Calculated properties

Task: estimate the HSE06 hybrid DFT result for Ba3Y2Ir2O12 (Pn-3m).
Answer: theoretical band-gap energy 1.45 eV

Task: estimate the WC result for RbC (Immm).
Answer: theoretical band-gap energy 3.80 eV

Task: estimate the DFT (PBEsol) result for Sr2CaI6 (P-62m).
Answer: theoretical band-gap energy 2.68 eV

Q: What does WC give for Ti2Mo2N3 (C2/m)?
A: The theoretical band-gap energy is 0.00 eV.

Q: What does HSE06 hybrid DFT give for ZnGaAsS (R3m) (on the lattice of CdGaAsS)?
A: The theoretical band-gap energy is 1.19 eV.

Q: What does HSE06 hybrid DFT give for Fr2MnVS4 (C2/c)?
A: The theoretical band-gap energy is 1.95 eV.

Q: What does HSE06 hybrid DFT give for K2CaThF8 (I-4m2)?
A: The theoretical band-gap energy is 9.09 eV.

Q: What does HSE06 hybrid DFT give for CsK2Cu3As2 (R-3m)?
A: The theoretical band-gap energy is 1.84 eV.

Task: estimate the PBE0 result for alpha-GeSe (Pnma) (on the r2SCAN+rVV10 structure).
Answer: theoretical band-gap energy 2.00 eV
In experiments on it, the band gap is 1.16 eV (orthorhombic).

Q: What does HSE06 hybrid DFT give for Zr2NbCo2 (Immm)?
A: The theoretical band-gap energy is 0.00 eV.

Task: estimate the HSE06 hybrid DFT result for Rb3TlCr2Br9 (P-3m1).
Answer: theoretical band-gap energy 0.00 eV

Q: What does DFT (PBEsol) give for MoCo3Si4 (R3) (+3% biaxial strain in the (10-10) plane, other dimensions held)?
A: The theoretical band-gap energy is 0.00 eV.

Task: estimate the r2SCAN meta-GGA result for Cu2ZrTeSeS (C2/m).
Answer: theoretical band-gap energy 0.00 eV

Task: estimate the HSE06 hybrid DFT result for SiC2N4 (Pn-3m) (+1% biaxial strain in the (001) plane).
Answer: theoretical band-gap energy 5.59 eV

Task: estimate the M08-SO result for CoSr2I6 (C2/m).
Answer: theoretical band-gap energy 4.71 eV

Task: estimate the HSE06 hybrid DFT result for SrCa2S3 (Immm).
Answer: theoretical band-gap energy 3.42 eV

Q: What does r2SCAN+rVV10 give for ordered CdSe0.5Te0.5 (R3m)?
A: The theoretical band-gap energy is 0.58 eV.

Task: estimate the HSE06 hybrid DFT result for GdInTe2 (R-3m).
Answer: theoretical band-gap energy 0.21 eV

Task: estimate the HSE06 hybrid DFT result for ZrNb3C3(11-20) surface (R3m) (4.7 Å film).
Answer: theoretical band-gap energy 0.00 eV

Q: What does r2SCAN meta-GGA give for KY(SeO4)2 (C2/m)?
A: The theoretical band-gap energy is 4.81 eV.

Task: estimate the N12-SX result for Ba3Sr3As2PBr3 (Cm).
Answer: theoretical band-gap energy 2.06 eV

Task: estimate the an optimally tuned hybrid with spin-orbit coupling result for YIn(PO4)2 (I-4m2).
Answer: theoretical band-gap energy 6.81 eV

Q: What does HSE06 hybrid DFT give for RbSrI3 (Cmcm)?
A: The theoretical band-gap energy is 4.84 eV.

Q: What does HSE06 hybrid DFT give for C14H12BrClN2O4 (P21)?
A: The theoretical band-gap energy is 3.86 eV.

Q: What does DFT-LDA give for Y3Co2Ga (P4/mmm) (-2.25% biaxial strain in the (001) plane, other dimensions held)?
A: The theoretical band-gap energy is 0.00 eV.

Task: estimate the DD-r2SCANH with spin-orbit coupling result for chalcopyrite MgSiAs2 (I-42d).
Answer: theoretical band-gap energy 1.96 eV
In the lab, MgSiAs2 (I-42d) shows an optical gap of 1.83 eV (at an unstated temperature).

Q: What does HSE06 hybrid DFT give for ordered CuIn0.2Al0.8 (P4/mmm)?
A: The theoretical band-gap energy is 0.00 eV.

Task: estimate the HSE06 hybrid DFT result for chalcopyrite BeGeP2.
Answer: theoretical band-gap energy 1.62 eV

Q: What does HISS give for ScNi4Cu (F-43m) (at 6 GPa)?
A: The theoretical band-gap energy is 0.00 eV.

Task: estimate the HSE06+D3(BJ) result for C5N4 (R3c).
Answer: theoretical band-gap energy 7.48 eV

Task: estimate the HSE06 hybrid DFT result for C9H12N4S2 (Fdd2).
Answer: theoretical band-gap energy 4.18 eV

Q: What does r2SCAN0 give for CsTa3O6(SeO3)2 (P-3m1) (on the r2SCAN structure)?
A: The theoretical band-gap energy is 5.26 eV.